Computed values

Q: What does DFT (PBE) give for tetragonal W-Ta-Cu-Al compound WTaCuAl5 (P4/mmm)?
A: The formation energy from the elements is -0.2 eV/atom.

Q: What does DFT (PBEsol) give for rhombohedral CaCN2 (R-3m) (biaxially strained by -0.8% in the (0001) plane)?
A: The bulk elastic modulus is 78 GPa.

Task: estimate the r²SCAN+rVV10 result for orthorhombic TaBr2F2 (Cmmm).
Answer: density 5.94 g/cm³, energy relative to competing phases 59 meV atom⁻¹ and cohesive energy 4.73 eV/atom

Task: estimate the DFT (PBE) result for orthorhombic yttrium scandium indium nitride (YSc2In2N5) (Immm) (remark: doubtful).
Answer: static relative permittivity 61

Q: What does PET-OMat-S+D3(BJ) (machine-learned potential) give for trigonal tin oxide (SnO2) (P-3m1)?
A: The cell volume per atom is 14 Å3/atom.
In experiments on SnO2 (P42/mnm), the volume is 11.91 Å³/atom (diffraction).

Task: estimate the DFT-LDA result for tetragonal lanthanum silver antimonide (LaAgSb2) (P4/nmm) (pressurized to 2 GPa) (remark: doubtful).
Answer: DOS within ~0.2 eV of EF 0.261 states/eV per atom

Task: estimate the r²SCAN+U result for orthorhombic Ni3(OH)2F4 (Pmn21).
Answer: max. atomic moment 1.72 μ_B, magnetisation μ0M 0.00 T and ferromagnetic stabilization energy relative to the lowest competing magnetic order -18 meV per magnetic atom

Q: What does r2SCAN meta-GGA give for monoclinic potassium ruthenium fluoride (KRuF5) (C2/m)?
A: The maximum altermagnetic spin splitting is 0.03 eV, the mean altermagnetic spin-splitting energy ⟨ΔE⟩ is 0.007 eV and the energy of the lowest non-altermagnetic order relative to the lowest altermagnetic order is 0.8 meV per magnetic atom.